Calculated properties

According to r2SCAN, Li2SrSiO4 (I-42m) has a mass per unit volume of 3.62 g cm⁻³, an energy relative to competing phases of 10 meV atom⁻¹ and a crystal binding energy relative to isolated atoms of 5.51 eV atom⁻¹.
According to a Pourbaix diagram (r2SCAN, with tabulated energies of ions and oxides), YCoAl4 (Pmma) (pH: 7) has a ΔG_pbx (pH 7, 1.23 V) of 7.10 eV atom⁻¹, a dissolved plus gaseous atom fraction on an O- and H-free basis (pH = 7, E = 1.23 V) of 17 % and a volume ratio of oxygen-containing solid products to the parent phase at pH 7 and 1.23 V of 2.2.
According to PBEsol with the coupling to phonons, ZrAl (P4/mmm) has an electronic heat capacity coefficient γel of 5.55 mJ/(mol K²).
According to r2SCAN, Sc6ZnGa (P4/mmm) has a V/N of 22.0 Å^3/atom.
According to r2SCAN, U2B2C (I4/mmm) has a mass per unit volume of 11.96 g cm⁻³, a crystal binding energy relative to isolated atoms of 6.19 eV atom⁻¹ and a density of states at the Fermi level of 1.101 per eV per atom.
At the PBEsol level, V3HfCN3 (P4mm) shows a lowest optical phonon frequency at Γ (imaginary shown as negative) of 96.22 cm⁻¹.
At the r2SCAN, static, by perturbation theory level, ScO(OH) (Pmn21) shows a powder-averaged static SHG coefficient of 3.25 pm/V and a max. static d_eff (all polarizations parallel) of 5.14 pm/V.
According to r2SCAN, Ac2Hf3O9 (P-3c1) has a V/N of 14.9 Å^3/atom.
According to r2SCAN, ZrPd2Si2 (I4/mmm) has a K0 of 173 GPa.
At the self-consistent phonons (a learned potential corrected by r2SCAN, on DFT's structure as the potential relaxed it when warm) level, SrZn2N2 (P-3m1) (temperature: 300) shows a lowest static mode wavenumber in the superlattice at 300 K from SCPH using an r2SCAN-corrected machine-learned force field of 47 cm⁻¹, a SCPH static frequency of the lowest cell-doubling phonon at 300 K with an r2SCAN-corrected MLIP of 84 cm⁻¹, a static ω(Γ) of the lowest optical branch at T = 300 K (SCPH, ML potential corrected to r2SCAN) of 125 cm⁻¹, a lowest optical ω_static(Γ), if polar (SCPH, 300 K, r2SCAN-corrected MLP) of 125 cm⁻¹, a SCPH anharmonicity parameter σ at T = 300 K with an interatomic potential corrected to the r2SCAN level of 0.26 and a mean atomic volume at 300 K by SCPH with an r²SCAN-corrected machine-learned force field of 13.60 Å^3/atom.
At the PBE level, SmPd5Al (P4/mmm) (remark: 4f moments left out) shows a magnetic moment per atom of 0.00 Bohr magnetons per atom.
According to r2SCAN+rVV10, Na4SnSe4 (P-42m) has a V/N of 30.8 Å^3/atom.